Simulation summary

TiZr3N4 (P4/mmm) | r2SCAN | enthalpy of formation: -1.90 eV atom⁻¹
GaInN₂ (P3m1, no. 156) | PBEsol | computed smallest valence-to-conduction band gap at the same k-point: 0.207 eV [measured: In0.5Ga0.5N (alloy, wurtzite, P63mc): band gap 1.75 eV (film, 295 K, optical absorption)]
AuSbTe (C2/m, no. 12) | PBEsol | total magnetic moment per atom: 0.00 μB per atom
Cs₂AgRhCl₆ (Fm3̄m, no. 225) | r2SCAN+rVV10 | enthalpy of formation: -1.52 eV atom⁻¹
LiAsSe₂ (P2₁/c, no. 14) | r2SCAN+rVV10 | total magnetic moment per atom: 0.00 μB per atom
ScTeCl (Cccm, no. 66) | r2SCAN+rVV10 (remark: without LO-TO splitting) | highest Γ-point phonon frequency: 310 cm⁻¹
RaCuSF (P4/nmm, no. 129) | r2SCAN+rVV10 | orientation-averaged dn/dp: 4.70 10⁻³ per GPa | stress-optical constant C_max: 15.8 per TPa | highest AO figure of merit for longitudinal acoustic waves: 3.83 10⁻¹⁵ s³/kg | maximum n⁷p²/(ρv) for Brillouin scattering: 118.5 10⁻⁹ m² s/kg
K4CaAs2 (P-4m2) | HSE06 | computed bandgap energy: 1.27 eV
RbTi2O2F5 (Pmm2) | r2SCAN | enthalpy of formation: -3.44 eV atom⁻¹
rock-salt CaSe (Fm-3m) | rSCAN | harmonic average of the effective mass of holes over crystal directions: 0.420 m0
Li₅Ho₃(CN₂)₇ (C2/m, no. 12) | r2SCAN+rVV10 (remark: 4f moments left out) | total magnetic moment per atom: 0.00 μB per atom
RaPd2P (P4/nmm) | linear response in PBEsol | dimensionless e-ph coupling constant: 0.53
Pb2MgSe2Te (I4/mmm) | PBEsol | CBM effective mass: 0.16 m0
MgGaF₃ (R3m, no. 160) | r2SCAN | Fröhlich polaron coupling constant αe of conduction-band electrons: 3.98 | Eb of the large electron polaron: 175.6 meV | Fröhlich αh: 8.47 | average LO phonon energy: 42 meV | ε∞ (polaron model input): 3.08 | static dielectric constant ε0 in the Fröhlich polaron model: 27.4
K₂Li₃AlSe₄ (C222, no. 21) | r2SCAN | V/N: 23.9 Å^3/atom
TiTaCu₂ (Fm3̄m, no. 225) | PBEsol | enthalpy of formation: 0.08 eV atom⁻¹
LiMn₄GaAs₄ (I4̄2m, no. 121) | r2SCAN+rVV10 | V/N: 20.4 Å^3/atom
gamma-MoC (P6̄m2, no. 187), at a pressure of 5 GPa | PBEsol | phonon-induced electrical resistivity parallel to the basal plane at 300 K: 6.851 micro-ohm cm | ρph(300 K) along c: 8.013 micro-ohm cm | electron-phonon coupling strength λ: 0.171 | electronic MFP λe (T = 300 K): 24.31 nm [measured: MoC (fcc, Fm-3m) at ambient pressure: resistivity 49 μΩ cm; MoC (hexagonal) at ambient pressure: resistivity 50 μΩ cm; MoC (phase not stated) at ambient pressure: electron–phonon coupling constant 0.67]
BaSrCl₄ (Pmn2₁, no. 31) | r2SCAN+rVV10 | enthalpy of formation: -2.97 eV atom⁻¹
MnZrF₆ (R3̄, no. 148) | r2SCAN+U | computed lowest direct bandgap: 4.74 eV
TlPbI₃ (Cmcm, no. 63) | a symmetry test for piezoelectricity | max. harvester FoM e31,f²/ε: 0.0 GPa | hydrostatic piezoelectric coefficient dh: 0.0 pC/N | max. piezoelectric shear coefficient d_shear: 0.0 pC/N | k²_max (thickness-shear mode): 0.0 %
half-Heusler MgNiBi, (110) slab, spin polarization neglected | r2SCAN | γ_surf: 0.93 J/m^2
CoTi2S4 (Fd-3m) | r2SCAN | largest atomic magnetic moment: 2.10 μB | saturation magnetic polarisation Js: 0.09 T | Fermi-level spin polarization magnitude: 97 % | energy by which FM order is favored over the best competing order: 34 meV per magnetic atom
KSnP (P6₃mc, no. 186) | LDA | frequency of the lowest Γ-point optical mode (negative values denote imaginary frequencies): 43.19 cm⁻¹
Sc₅N₄S (R3̄m, no. 166) | r2SCAN | V/N: 12.5 Å^3/atom
MgZnTe₂ (Pmc2₁, no. 26) | HSEsol | computed lowest direct bandgap: 2.51 eV | crystal density: 4.69 g/cm3 | energy relative to the most stable decomposition products: 17 meV per atom
LiMgN (Pnma) | derived from the RPA on formation and cohesion (on PBEsol's orbitals) | RPA-calculated energy of formation per atom of nitrogen: -2.26 eV
Co₁₆C (Im3̄m, no. 229) | r2SCAN | V/N: 10.5 Å^3/atom
rutile GeO₂, at a pressure of 8 GPa | HSE06@PBE | computed bandgap energy: 3.86 eV [measured: GeO2 (rutile, P42/mnm) at ambient pressure: band gap 4.68 eV (10 K, optical absorption)]
MgIn2 (I41/amd) | r2SCAN | V/N: 23.8 Å^3/atom
ScNi₄Si₄ (P4/mmm, no. 123) | r2SCAN | bulk modulus B: 129 GPa
BaAuAs (P63/mmc) | r2SCAN | crystal density: 8.22 g/cm3 | energy relative to the most stable decomposition products: -154 meV per atom | atomization energy per atom: 3.86 eV atom⁻¹ | total density of states (TDOS) at EF: 0.04 per eV per atom